Task: estimate the r2SCAN meta-GGA result for GaIr (Pnma).
Answer: volume 14.8 Å3/atom
In experiments on GaIr (Pm-3m), the volume is 13.55 Å³/atom (diffraction).

Q: What does r²SCAN with spin–orbit coupling give for VH2 (I4/mmm)?
A: The orbital moment μ_L of V for spins parallel to the c axis is -0.016 μ_B and the orbital moment of V for a-axis magnetisation is -0.011 μ_B.

Task: estimate the r²SCAN+rVV10 result for Ba2CaIn2P4 (C2/m) (at a temperature of 600 K).
Answer: intragrain lattice thermal conductivity along a for a grain size of 100 nm 0.78 W/m-K, b-axis lattice thermal conductivity of a single 100 nm grain 1.4 W/m-K and κ_L along c in a single 100 nm grain 0.68 W/m-K

Q: What does DFT (PBE) give for OZn?
A: The high-frequency dielectric constant is 5.23.
Experiment gives OZn (P63mc) an electronic permittivity of 3.7 (optical frequencies).

Task: estimate the r2SCAN meta-GGA result for GaGePtSc (Cmc2_1).
Answer: mean Bader charge on scandium atoms 1.59 e, mean Bader charge on platinum atoms -1.51 e, mean Bader charge on gallium atoms 0.16 e and mean Bader charge on germanium atoms -0.23 e

Task: estimate the r²SCAN+rVV10 result for C14H11N3O2 (P-1).
Answer: elastic stiffness constant C24 -3.7 GPa, elastic stiffness constant C25 -0.8 GPa, elastic stiffness constant C26 -0.5 GPa, elastic stiffness constant C34 1.8 GPa, elastic stiffness constant C35 0.5 GPa and elastic stiffness constant C36 1.2 GPa

Task: estimate the r2SCAN meta-GGA result for RhGe on ZnS(001).
Answer: γ_int 1.33 J/m²

Q: What does SCAN, Reuss's bound, as under hydrostatic pressure give for brucite H2MgO2?
A: The bulk modulus is 50 GPa.
Experimentally, H2MgO2 (P-3m1) has a bulk modulus of 40 GPa (brucite, 298 K).

Task: estimate the HSE06 hybrid DFT result for NdTe2Tl(10-110) surface (R-3m) (Te termination above TlNd, from the bulk band edges) (remark: 4f levels left out).
Answer: surface ionisation energy 4.31 eV

Task: estimate the r2SCAN meta-GGA result for Ga6NNb10 (P-31m).
Answer: g(E_F) 0.37 per eV per atom

Q: What does r²SCAN+rVV10 give for GeMn6Po4 (P4/n)?
A: The ΔE_f is -0.15 eV/atom.

Task: estimate the HSE06 hybrid DFT result for Cu on Al's site in Cu2Al2TeS3 (C2).
Answer: ε(-/2-) − E_v 1.25 eV and E_c − ε(-/2-) 1.13 eV

Q: What does MS2, Reuss's bound, as under hydrostatic pressure give for paraelectric CsH2O4P?
A: The bulk modulus is 21 GPa.

Task: estimate the r2SCAN meta-GGA result for O12S3Sb2 (P2_1/c).
Answer: electron DOS effective mass 2.8 m0, CB effective density of states at 300 K 1.2e+20 cm⁻³, energy separation between the two lowest conduction bands 0.00 eV, m_h* 3.6 m0, valence-band density-of-states effective mass 6.9 m0 and hole effective density of states (Nv) at 300 K 4.5e+20 cm⁻³

Q: What does r²SCAN+rVV10 give for LaSTe2 (Cmcm)?
A: The mean Bader charge on lanthanum atoms is 1.83 e, the mean Bader charge on tellurium atoms is -0.25 e and the mean Bader charge on sulfur atoms is -1.32 e.

Q: What does r2SCAN meta-GGA give for Co15Ti2Y2 (R-3m)?
A: The bulk modulus is 155 GPa.